Calculated properties

When Na2TiAs2 in Ibam is calculated with HSE06, the computed band gap is 0.71 eV. In the lab, unstrained Sb2S3 (Pnma) shows a band gap of 1.78 eV (298 K, direct). We ran HSE06+D3 on stibnite Sb2S3 (-1% uniaxial deformation along [001]) and found that its computed band gap is 1.84 eV. When Ag2In2SeS3 in C2 is calculated with DD-RSH-CAM with spin-orbit coupling, the computed band gap is 1.76 eV. We ran PBEsol on the (311) surface of Cu3Ge in Pm-3m (6.6 Å film) and found that its computed band gap is 0.00 eV. We ran HSE06 on Ba6PS4 in Cmcm and found that its computed band gap is 0.00 eV. Measurements on WS2 (P-6m2) find an optical gap of 1.97 eV (film, 1 layer, optical absorption edge). When WS2 in P-6m2 is calculated with HSE06, the computed band gap is 1.68 eV. We ran HSE06 on Rb6NbI12 in R-3 and found that its computed band gap is 0.00 eV. When Rb2NaMoF6 in Fm-3m is calculated with GW (G0W0@r²SCAN), the computed band gap is 6.33 eV. We ran r2SCAN on CaTa2CN2 in P63/mmc and found that its computed band gap is 0.00 eV. When MgCd2Hg2Te5 in I-4m2 (+1% uniaxial deformation along [001]) is calculated with TASK, the computed band gap is 1.02 eV. Experimentally, TeO2 (α, P41212) has an optical gap of 3.75 eV. When TeO2 in C2 is calculated with HSE06, the computed band gap is 4.00 eV. When Ca2Al2S5 in P-3m1 is calculated with r²SCAN+rVV10, the computed band gap is 2.19 eV.